Calculated properties

At the DFT (r2SCAN) level, Y2FePt4Ge3 in P-4m2 shows a largest spin moment within a sphere of 3.11 μB.
At the hybrid DFT (HSE06) level, W2Mo in Cmcm shows a density of states within about 0.2 eV of the Fermi level of 0.369 states/eV per atom.
According to DFT-PBEsol, ordered Hg₀.₆Zn₀.₄Se₀.₂Te₀.₈ in R3m has a formation energy of -0.24 eV/atom.
According to r2SCAN + spin-orbit coupling, antimony selenide in P2₁/m (remark: The undoped crystal's own electrons and holes change the coefficient by 10 μV/K or more up to 10¹⁸ per cm³ at 600 K and up to 10¹⁹ at 900 K, and the second set's often at heavier doping and lower temperature too. Those values hang on the gap, and on giving electrons and holes the same relaxation time. r2SCAN usually makes a gap too narrow. HSE06 gives these bands a gap of 0.42 eV) has a undoped conductivity over relaxation time (third, 300 K) of 0.0027 ×10¹⁸ per Ω m s, a undoped conductivity over relaxation time (third, 600 K) of 0.087 ×10¹⁸ per Ω m s and a undoped conductivity over relaxation time (third, 900 K) of 0.40 ×10¹⁸ per Ω m s.
At the DFT (r2SCAN) level, Pt₈Mn in I4/mmm shows a formation energy of -0.24 eV/atom.
According to DFT (r2SCAN), Y2RuAuGa4 in Amm2 has a mean Bader charge (Y) of 1.69 e, a mean Bader charge (Ru) of -1.19 e, a mean Bader charge (Au) of -1.44 e and a mean Bader charge (Ga) of -0.19 e.
At the DFT (r2SCAN) level, HoNiSb in F-43m (remark: signs depend on the cell's orientation) shows a piezoelectric stress coefficient (e14) of 0.34 C/m².
At the DFT (r2SCAN) level, copper oxysulfate in C2/m (remark: without LO-TO splitting) shows a highest zone-center phonon frequency of 1184 cm-1.
According to DFT (r2SCAN), L12 Co₃V has a mean phonon frequency (V) of 204 cm-1 and a mean phonon frequency (Co) of 205 cm-1.
According to DFT (r2SCAN), CdCuAgSiSe₄ in I4̄ has a rms displacement along one axis (Si, 0 K) of 4.9 pm, a rms displacement along one axis (Si, 300 K) of 9.8 pm, a rms displacement along one axis (Cu, 0 K) of 5.6 pm, a rms displacement along one axis (Cu, 300 K) of 15.0 pm, a rms displacement along one axis (Se, 0 K) of 4.5 pm and a rms displacement along one axis (Se, 300 K) of 11.6 pm.
At the DFT (r2SCAN) level, Pt₃VY₂Si₄ in P4̄m2 shows a shear modulus of 64.9 GPa, a Young's modulus of 171 GPa, a Poisson ratio of 0.32, a density of 8.92 g/cm³, a hydrostatic bulk modulus of 154 GPa and a universal anisotropy index of 0.13.
At the r2SCAN+U level, CoCuF₆ in P1̄ shows a site moments (Cu) of -1.18 μB and a site moments (Co) of 3.08 μB.
At the r2SCAN+rVV10 level, Ba₅Sb₂ in C2/c shows a computed band gap of 0.13 eV.
According to HSE06 + spin-orbit coupling, NaCl-type tin monosulfide has a undoped conductivity over relaxation time (300 K) of 0.72 ×10¹⁸ per Ω m s, a undoped conductivity over relaxation time (600 K) of 5.1 ×10¹⁸ per Ω m s and a undoped conductivity over relaxation time (900 K) of 11 ×10¹⁸ per Ω m s.
According to DFT (r2SCAN), Al₃IrCa₂ in P6₃/mmc has a wavelength (dip in reflectance) of 550 nm and a reflectance (dip in reflectance) of 49 %.
At the r2SCAN + spin-orbit coupling level, free holes in RhScSr₃O₆ in R3̄c shows a highest power factor over relaxation time (300 K) of 8.7 ×10¹⁰ W/(m K² s), a highest power factor over relaxation time (600 K) of 10 ×10¹⁰ W/(m K² s) and a highest power factor over relaxation time (900 K) of 11 ×10¹⁰ W/(m K² s).
At the PBEsol+SOC level, calcium iodide in Pnma shows a computed smallest direct gap of 3.150 eV.
At the r2SCAN+rVV10 level, ordered Cs₀.₅Rb₀.₅CaSb in P4mm shows an electrons per atom (filled shells, Cs 5p) of 6.0, a band centre from the valence band top (filled shells, Cs 5p) of -8.96 eV, an electrons per atom (filled shells, Rb 4p) of 6.0, a band centre from the valence band top (filled shells, Rb 4p) of -11.74 eV, an electrons per atom (filled shells, Sb 5s) of 1.8 and a band centre from the valence band top (filled shells, Sb 5s) of -7.38 eV.
According to r2SCAN+U, CaTi2O(PO4)2 in Pnma has a magnetisation of 0.13 T.
According to DFT (r2SCAN), AuTi₂Mg in P4/mmm (remark: the magnetic order is undecided) has a net magnetic moment of 0.29 μB/atom.
According to DFT (r2SCAN), InLaBa in P4/nmm has an absorption of a small sphere in water (400 to 700 nm) of 24 μm²/μm³ and an absorption of a small sphere in water (700 to 1350 nm) of 6.0 μm²/μm³.
According to DFT (r2SCAN), lanthanum zinc titanate in P2₁/c has a computed least direct gap of 3.40 eV. In the lab, it shows a band gap of 3.9 eV (powder, diffuse reflectance).
According to r2SCAN+rVV10 with HSE06 band edges, a tellurium-on-selenium antisite defect (Te_Se) in In₂Ba₄Te₂Se₅ in P4/mbm (site 8k at 0.34 0.84 0.2) (remark: further charges may be stable) has a zero phonon line (electron capture at charge +1) of 2.36 eV, a relaxation energy (electron capture at charge +1) of 0.46 eV, a mean phonon energy (electron capture at charge +1) of 14 meV, a lower bound on the Huang Rhys factor (electron capture at charge +1) of 33.8, a classical barrier to nonradiative capture (electron capture at charge +1) of 1.96 eV and an emission peak if radiative (electron capture at charge +1) of 1.90 eV.
According to r2SCAN with HSE06 band edges, a germanium-on-copper antisite defect (Ge_Cu) in Cu₂BaGeS₄ in P3₁21 (in the growth that favours it most) has a formation energy with Fermi level in mid gap of 1.59 eV.
At the DFT (r2SCAN) level, In₅MnCa in P4/mmm (remark: metallic, and in good metals electrons carry most of the heat) shows a bulk over shear modulus of 1.86, a longitudinal sound speed of 3.48 km/s, a transverse sound speed of 1.95 km/s, a mean sound speed of 2.17 km/s, a Debye temperature of 223 K and a minimum lattice thermal conductivity of 0.49 W/(m K).
According to hybrid DFT (HSE06), KU2Se6 in Pnma has a computed band gap of 1.56 eV.
According to r2SCAN shifted to the HSE06 gap, Co₃Nb₂MgSb₃ in Cc has a refractive index at long wavelengths of 4.17, an electronic permittivity of 17.4, a refractive index at 589 nm of 5.90, a birefringence at long wavelengths of 0.019, a birefringence at 589 nm of 0.214 and an onset of direct absorption at 1 per μm of 1.72 eV.
At the r2SCAN+rVV10 level, C₄H₁₂N₁₀O₈ in P1̄ shows an electrons per atom (filled shells, N 2p) of 3.1 and a band centre from the valence band top (filled shells, N 2p) of -6.23 eV.
At the DFT (LDA) level, a (001)-oriented ordered In₀.₅Ga₀.₅AlO₃ surface in C2/c (10.4 Å film) (remark: doubtful: it includes the strain energy of another functional's geometry) shows a surface energy of 1.49 J/m2.
At the HSE06+D3(BJ) level, TlGaSTe in P3m1 (remark: doubtful: it includes the strain energy of another functional's geometry) shows a formation energy of -0.28 eV/atom.
At the r2SCAN+rVV10 level, VTa₂Se₄S₂ in R3m shows a net magnetic moment of 0.29 μB/atom.
According to DFT (r2SCAN), the YB₂/β-Ga₂O₃(2̄01) contact has an interface energy of -3.21 J/m².